Simulation summary

Li2NdCd [Fm-3m] by r2SCAN -> modulus of rigidity 11.6 GPa, Young's modulus E 31 GPa
Li₆PdSi₂ [P3m1] by r2SCAN -> V/N 13.8 Å^3/atom
Mn₃GaN [R3̄m] by PBE -> heat of formation -0.28 eV atom⁻¹
LaOs2Ge2 [I4/mmm], element: La by r2SCAN+rVV10 with spin-orbit coupling -> V_zz(La) -19.13 10²¹ V/m², lanthanum quadrupole asymmetry parameter 0.00, magnitude of eQV_zz/h for ¹³⁹La 95.28 MHz, highest ¹³⁹La NQR frequency 20.42 MHz
CaY2Sb2Te3 [I4/mmm] by r2SCAN -> V/N 30.2 Å^3/atom
monticellite (CaMgSiO4) [Pnma] by HSE06 -> calculated bandgap energy 6.52 eV
TiRu [Pm3̄m], same cell size and shape as HfRu by SevenNet-0 (machine-learned potential) -> polycrystalline longitudinal elastic wave velocity v_l 4.224 km s⁻¹, v_t (polycrystal) 1.508 km s⁻¹, θ_D from the mean sound velocity 197.9 K
PtRhTe₂ [R3m] by r2SCAN+rVV10 -> V/N 22.5 Å^3/atom
SmMgN₂S [P4/nmm] by r2SCAN+rVV10 -> crystal density 4.52 g/cc
Si: the Si(001) surface with 1 B, 1 P, 1 Si and 1 H added, structure fe3f67 by r2SCAN -> energy relative to the initial configuration -0.39 eV
MoP₂ [P6/mmm] by PBEsol -> heat of formation 0.36 eV atom⁻¹
cubic AlP, +2% strain applied along the [001] axis by PBEsol -> lowest optical phonon frequency at Γ (imaginary shown as negative) 428.9 cm-1, isotropic average of the lattice thermal conductivity tensor at room temperature 83.93 W m-1 K-1, phonon thermal conductivity κ_ph in the plane normal to c at room temperature 83.36 W m-1 K-1, c-axis phonon thermal conductivity κ_ph at room temperature 85.06 W m-1 K-1, κ_l,avg (300 K, no isotope scattering) 83.93 W m-1 K-1 [experiment: unstrained AlP (zincblende, F-43m): thermal conductivity 90 W/(m K) (298 K), thermal conductivity 0.9 W/(cm K)]
MgBi [R3̄m] by r2SCAN+rVV10 -> V/N 28.3 Å^3/atom
LiSi₂P₅ [C2/m] by r2SCAN+rVV10 -> energy relative to the most stable decomposition products 37 meV atom⁻¹
orthorhombic perovskite CeMnO₃ by r2SCAN+U -> calculated bandgap energy 0.00 eV
Li₂ZrN₂ [P3̄m1] by r2SCAN -> crystal density 4.38 g/cc, E_coh per atom 5.00 eV atom⁻¹
(101̄1)-oriented YAgCd surface [P6̄2m] by PBEsol -> surface energy 1.20 J/m^2
CdZn3O4 [Cm] by PET-OMAD-S (machine-learned potential) (remark: without LO-TO splitting) -> highest optical phonon frequency at Γ 527 cm-1
TiNi₆Al [P4/mmm] by r2SCAN -> V/N 11.2 Å^3/atom
Pd by PBEsol -> ν_VRH 0.385, polycrystalline longitudinal elastic wave velocity v_l 4.741 km s⁻¹, v_t (polycrystal) 2.053 km s⁻¹, θ_D from the mean sound velocity 283.0 K [experiment: Poisson's ratio 0.385 (fcc), longitudinal speed of sound 4540 m/s (fcc, 293 K), transverse speed of sound 1.958 km/s (298 K, quasi-isotropic), Debye temperature 283 K (fcc, 0 K, calorimetric)]
TiN by PBE+SOC -> calculated bandgap energy 0.00 eV [experiment: band gap 0 eV (rock-salt (B1), a metal, no gap)]
InGaBN₃ [Imm2] by PET-OMat-S (machine-learned potential) -> θ_D from the mean sound velocity 517.1 K
rock-salt CaTe [Fm-3m] by PBEsol -> crystal density 4.456 g/cc, average nearest-neighbor distance ⟨d_NN⟩ 3.150 Å, cell parameter a 6.299 Å, average Te-site bond length (6 nearest neighbors) 3.150 Å [experiment: density 4.33 g/cm³ (B1), a = 6.348 Å (powder, X-ray diffraction)]
B2 HfRh by PBEsol -> crystal density 13.84 g/cc, density of states at the Fermi energy 0.91 per eV per atom